{"compound": "PtSbAs", "space_group": "P2₁/c", "method": "r²SCAN", "As quadrupolar coupling magnitude [MHz]": 47.5, "highest ν_NQR(As) [MHz]": 24.2}
{"compound": "Nb₂O(PO₄)₂", "space_group": "Cmce", "method": "r²SCAN", "average electron effective mass [m_0]": 3.30}
{"compound": "Sc₄Ni₂Ru", "space_group": "R3̄m", "method": "r²SCAN", "B0 [GPa]": 97}
{"compound": "B1 NbC", "observed": "shear modulus = 167 GPa (average shear modulus), Young's modulus = 580 GPa, Poisson's ratio = 0.22 (cubic, 293 K), density = 7.8 g/cm³ (fcc, pyrolytic deposit), bulk modulus = 300 GPa (room-temperature experiment of Brown et al. 1966)", "method": "r²SCAN", "shear modulus G [GPa]": 215, "E-modulus [GPa]": 524, "Poisson's ratio ν": 0.22, "volumetric mass density [g/cc]": 7.74, "bulk modulus under hydrostatic loading [GPa]": 313, "universal anisotropy index A^U": 0.21}
{"compound": "Tl4Sb4TeS7", "space_group": "P1", "method": "G₀W₀@r2SCAN (with r2SCAN's spin-orbit coupling added)", "computed lowest direct G₀W₀ quasiparticle gap including SOC [eV]": 0.75, "computed offset of the smallest direct gap above the band gap in G0W0 with SOC [eV]": 0.03}
{"compound": "Fe2GeS4", "space_group": "P-42m", "method": "r²SCAN", "volumetric mass density [g/cc]": 3.62, "formation energy with respect to competing phases [meV atom⁻¹]": -7, "atomisation energy per atom [eV/atom]": 4.07}
{"compound": "Cs₂WBr₄F₂", "space_group": "C2/m", "method": "r2SCAN+U+rVV10", "me*[100] [m_0]": 12, "me* along b [m_0]": 30}
{"compound": "Mg₃Cd₃Se₂Te₄", "space_group": "P3m1", "method": "r²SCAN", "lattice constant a [Å]": 4.490, "unit-cell edge length c [Å]": 21.96}